First-principles data

crystal	symmetry	system	experimental value	functional	remark	mean atomic volume [Å3/atom]
LuSc₂Co₃C₆	C2	-	-	DFT-HSE06	-	11
orthorhombic ZnGeN₂	Pna2₁	-	volume 11.40 Å³/atom (diffraction)	DFT-r2SCAN	-	11
BaCo₂Ge	P6₃/mmc	pressure: 3 GPa	-	DFT-PBEsol	-	19
CuAgMgSiSe₂Te₂	C2	-	-	DFT-PBEsol	-	26
Fe₂Cr₃O₁₂	Pbcn	-	-	r²SCAN+U+rVV10	-	14
SrPd₂F₈	C2/m	-	-	DFT-r2SCAN	-	15
CrRu₂Rh₆	C2/m	-	-	DFT-r2SCAN	-	13
Sc₂Si₄O₁₁	P1̄	pressure: 6 GPa	-	r²SCAN+rVV10	-	13
gamma-Si3N4	Fd-3m	-	Si3N4 (P63/m): volume 10.39 Å³/atom (200 K, diffraction)	DFT (LDA)	-	8
Ba₂NdSbO₆	R3̄	-	Ba2NdSbO6 (Fm-3m): volume 15.59 Å³/atom (diffraction)	DFT-r2SCAN	-	16
WC-type HfS	-	-	-	DFT-PBEsol	-	17
MnMo₃Ga₄	P4/mmm	-	-	PET-OMat-S (machine-learned potential)	not the ground state	15
BaLaZn₂Si₂	P3̄m1	-	-	DFT-PBEsol	-	24
Ge₃Ir₂S₃	R3̄	-	-	DFT-r2SCAN	-	18
NiRh4ZnAl2	P4/mmm	-	-	DFT-r2SCAN	-	13
NiPt₅Fe₂	I4/mmm	-	-	DFT-HSE06	-	14
Ti3ZnC	Pm-3m	-	-	DFT-r2SCAN	-	14
Cr4OF11	P1	-	-	r²SCAN+U	-	11
Mn₂Fe₄O₃(PO₄)₃	C2/c	-	-	r²SCAN+U	-	11
LaCu₅F₈	I4̄m2	-	-	DFT-r2SCAN	doubtful: two programs disagree under PBEsol	15
Li₂HfTiIr₂Sn₂	P4̄m2	-	-	DFT-r2SCAN	-	16
TaTeSe₃	Ama2	-	-	DFT-PBEsol	-	24
AuCl₅	Cmcm	-	-	r²SCAN+rVV10	-	27
GaAl₂As₂Sb	Pm	-	-	DFT-HSE06	-	25